Calculated properties

r2SCAN run on Sc3CuGa3 (C2/m) finished: interband ε2 (3 eV) = 9.3, interband ε2 (5 eV) = 11
r2SCAN run on RbBiClF3 (C2/m) finished: electron mass (at 5° from a) = 0.86 m_e, electron mass (along b) = 1.1 m_e, electron mass (at 5° from the normal to the ab plane) = 1.6 m_e
r2SCAN run on MgCu2Zn9 (P6/mmm) finished: permittivity at 633 nm (ε1) = -17, permittivity at 633 nm (ε2) = 25
r2SCAN+U run on NaSrCrF6 (P21/c) finished: volume = 13.7 Å³ per atom; vs experiment: volume = 13.76 Å³/atom (diffraction)
r2SCAN+rVV10 with HSE06 band edges run on film of TaO2 (110) on CaAgP (10-10) (remark: this method failed a lab check: a barrier's change between two metals on one substrate) finished: electron barrier = 0.121 eV, hole barrier = 0.0206 eV
PET-MAD-S 1.6 (machine-learned potential) run on MoTiSiGe3 (C2) finished: formation energy = -0.29 eV per atom
r2SCAN+rVV10 run on TlCaAsCl6 (P312) finished: volume = 29.8 Å³ per atom
BEEF-vdW run on Y3GaO (Pm-3m) finished: lowest optical phonon at the zone centre (negative if imaginary) = 106.6 cm⁻¹
r2SCAN+rVV10 run on amorphous Ge0.48Si0.16S0.36 (remark: a learned potential made the glass; this method failed its lab check; its conductivities tend to be low) finished: Allen-Feldman thermal conductivity (600 K) = 0.299 W/(m K)
r2SCAN run on ScHf3N4 (Pm-3m) (remark: metallic, and in good metals electrons carry most of the heat) finished: electronic thermal conductivity by Wiedemann Franz at 300 K = 60 W/(m K), bulk over shear modulus = 1.46, longitudinal sound speed = 6.68 km/s, transverse sound speed = 4.00 km/s, mean sound speed = 4.42 km/s, Debye temperature = 583 K, minimum lattice thermal conductivity = 1.6 W/(m K)
r2SCAN run on Mn2NbSb (I4/mmm) finished: magnetic moment = 1.39 μB per atom
r2SCAN+rVV10 run on AlB2-type tantalum diboride finished: formation energy = -0.70 eV per atom; vs experiment: formation enthalpy = -52 kcal/mol (AlB2 type, 298 K)
r2SCAN with HSE06 band edges run on SrCu2O4 (I41/a), Cl_{O}, chemical potential limit: equilibrium with host decomposition phases finished: formation energy with Fermi level in mid gap = 2.06 eV
r2SCAN run on In3Al2P2Sb3 (R3m) finished: formation energy = -0.25 eV per atom
r2SCAN run on AuCuBr6 (R-3) finished: lowest optical phonon at the zone centre (negative if imaginary) = 47.91 cm⁻¹
r2SCAN + SOC run on chalcopyrite InGaSb2, hole transport (remark: The undoped crystal's own electrons and holes change the coefficient by 10 μV/K or more up to 10¹⁸ per cm³ at 300 K, up to 10¹⁹ at 600 K and up to 10¹⁹ at 900 K, and the second set's often at heavier doping and lower temperature too. Those values, of which some even have their sign reversed, hang on the gap, and on giving electrons and holes the same relaxation time. r2SCAN usually makes a gap too narrow. HSE06 gives these bands a gap of 0.39 eV) finished: highest power factor over relaxation time (300 K) = 3.9 ×10¹⁰ W/(m K² s), highest power factor over relaxation time (600 K) = 13 ×10¹⁰ W/(m K² s), highest power factor over relaxation time (900 K) = 29 ×10¹⁰ W/(m K² s)
r2SCAN+rVV10 run on Sc2SeS2(011) (Immm) finished: surface energy = 0.54 J/m²
SCAN+rVV10 run on La4Ni2Zn2BC (I4/mmm) finished: calculated band gap = 0.00 eV
HSE06 run on SnSiC (Cm) finished: lowest optical phonon at the zone centre (negative if imaginary) = 79.63 cm⁻¹
r2SCAN run on La2Ir5Cu5 (Pmmm) finished: mean Bader basin volume (La) = 19.6 Å³, mean Bader basin volume (Ir) = 19.6 Å³, mean Bader basin volume (Cu) = 12.0 Å³
r2SCAN+rVV10 run on CuSeS3 (P-1) finished: formation energy = -0.10 eV per atom
r2SCAN run on Ba2Pd4AgSn3 (P-4m2) finished: field gradient Vzz (Ba) = -2.08 ×10²¹ V/m², field gradient's asymmetry (Ba) = 0.79, quadrupole coupling size (Ba) = 11.9 MHz, highest NQR line (Ba) = 6.53 MHz, field gradient Vzz (Ag) = 6.04 ×10²¹ V/m², field gradient's asymmetry (Ag) = 0.00
PET-MAD-S 1.6 (machine-learned potential) run on Cd5S2Se2Te (R3m) finished: formation energy = -0.73 eV per atom
r2SCAN run on Sr2Ca4Bi2MgSiO6 (Cmcm) finished: formation energy = -2.54 eV per atom